Laves phase U2Fe3Ge (P63/mmc): theory against experiment

### Net moment
| source | value | notes |
|---|---|---|
| r²SCAN | 0.332 μB/atom | calculated |
| measured | 0.15 μB/atom | roughly, at 10 K, by magnetisation measurements, on a single crystal |